Experiment gives Rb2AgPS4 (P-1) a band gap of 2.6 eV (298 K, diffuse reflectance). According to r²SCAN+rVV10, Rb2AgPS4 (Fddd) has a calculated band-gap energy of 2.66 eV.
At the r2SCAN level, K3Y2V3O12 (Ia-3d, #230) shows a formation energy of -2.94 eV per atom.
According to r²SCAN+U, NiAlBO4 (Pnma) has a formation energy of -2.55 eV per atom.
As measured, Fe2O3 (γ, cubic spinel structure, Fd-3m) has a saturation magnetisation of 0.503 T (powder). At the r²SCAN+U level, ferric oxide (P1, #1) shows a μ0M of 0.00 T and a ferromagnetic stabilization energy relative to the lowest competing magnetic order of -211.5 meV per magnetic atom.
At the r²SCAN+rVV10 level, Ge7SiAs8Se8 (Fdd2, #43) (gap: HSE06, wavelength: 589, thickness: 500) shows a calculated Kane energy at the minimum direct band gap of 0.01 eV.
According to r2SCAN, Na2Zn(CO3)2 (R-3) has a magnetization M of 0.00 Bohr magnetons per atom.
At the PBEsol level, Ti2RuCu (P4mm, #99) shows a lowest Γ-point phonon frequency excluding acoustic modes (imaginary reported as negative) of 151.9 cm-1.
In the lab, CdTe (F-43m) at ambient pressure shows a hole mass of 0.63 m_e. According to PBE, zinc-blende cadmium telluride (F-43m, #216) (at p = 3 GPa) has a hole eff. mass (directional harmonic avg.) of 0.159 m₀.
At the PBEsol level, In3P2N (I-4m2) (remark: without LO-TO splitting) shows a highest-frequency Γ mode without LO–TO splitting of 416 cm-1.
At the r2SCAN level, Rb2SbCl2F3 (Cmc21) shows a frequency of the highest optical mode at q = 0 neglecting LO–TO splitting of 535 cm-1, a differential Raman cross-section per unit volume of the most intense peak between 120 and 400 cm⁻¹ of 8.2 10⁻⁹ per cm and steradian, a Raman efficiency summed over all non-longitudinal modes between 120 and 400 cm⁻¹ of 45.4 10⁻⁹ per cm and steradian and an area of the most intense Raman band in the 120–400 cm⁻¹ range as a percentage of the full-spectrum area of 3 %.
According to r²SCAN+rVV10, CsCl-type lithium chloride has a min ω_opt(Γ) of -139 cm-1 and a highest phonon frequency at Γ with the non-analytical term correction of 342 cm-1.
According to r2SCAN, KCuGaF6 (P-421m) has a highest magnetic moment on any atom of 0.72 Bohr magnetons, a μ0M of 0.00 T and a ferromagnetic stabilization energy relative to the lowest competing magnetic order of -118.2 meV per magnetic atom.
At the PBE level, RbCrI3 (P63/mmc, #194) shows a highest magnetic moment on any atom of 3.67 Bohr magnetons, a μ0M of 0.24 T, an absolute spin polarisation at the Fermi level of 100 % and a ferromagnetic stabilization energy relative to the lowest competing magnetic order of 9 meV per magnetic atom.
In experiments on unstrained ScRu (B2, Pm-3m), the density is 7.4 g/cm³. According to PBE, B2 ScRu (Pm-3m, #221) (-1.2% [001] uniaxial strain) has a density of 7.376 g/cm^3, a mean nearest-neighbour distance of 2.774 angstrom, a shortest center-to-vertex distance in the Ru coordination polyhedron of 2.774 angstrom, a longest Ru–X distance (X = first-shell neighbor) of 2.774 angstrom and an average transverse strain of 0.333 %.
At the r²SCAN+rVV10 level, V2Ru (I4/mmm) shows a density of 8.58 g/cm^3, a cohesive energy Ec of 5.89 eV per atom and a Fermi-level density of states of 0.666 per eV per atom.
At the r2SCAN level, Cs2CoO3 (C2/m) shows a density of 4.72 g/cm^3, an energy above the lowest-energy combination of other phases of 33 meV per atom and a cohesive energy Ec of 3.87 eV per atom.
At the r2SCAN level, LiPt2Sn (Fm-3m, #225) shows a density of 13.71 g/cm^3, a cohesive energy Ec of 4.66 eV per atom and a Fermi-level density of states of 0.40 per eV per atom.
At the PBE+D3(BJ) level, ordered Si0.5Sn0.5 (P-6m2, #187) shows a formation energy of 0.15 eV per atom.
According to optB88-vdW, a two-dimensional crystal of tantalum diselenide (P63/mmc, #194) (N = 4 layers) has an energy of cleavage of 0.42 J/m2.
At the PBEsol level, ThNiCH (Pmmm, #47) shows a formation energy of -0.32 eV per atom.
At the r²SCAN+rVV10 level, FLiBe (P-1, #2) shows a calculated minimum direct band gap of 8.61 eV.
At the PBE0@PBE level, normal spinel magnesium aluminate shows a calculated band-gap energy of 7.79 eV.
At the r2SCAN level, cadmium telluromolybdate (P-421m, #113) shows an optical permittivity ε_opt of 4.46.
According to Boltzmann equation in PET-MAD, on a structure that the potential relaxed and DFT didn't, Cs2Na2TiTe4 (P42/mcm) (temperature: 300) has a direction-averaged lattice thermal conductivity at 300 K from the phonon BTE with a machine-learning interatomic potential of 0.20 W/(m K), a lattice contribution to the thermal conductivity at 300 K, maximum over all directions (Boltzmann transport, machine-learnt potential) of 0.22 W/(m K), a lowest principal lattice thermal conductivity (LTC) at 300 K from a phonon BTE calculation with a machine learning potential (MLP) of 0.15 W/(m K), a lattice thermal conductivity anisotropy ratio κ_max/κ_min at 300 K (BTE, machine-learned potential) of 1.43, a direction-averaged LTC in the isotopically pure limit at 300 K (MLP-based phonon BTE) of 0.20 W/(m K) and an average phonon broadening relative to mode frequency at 300 K from the BTE with a machine-learning force field of 6.9 %.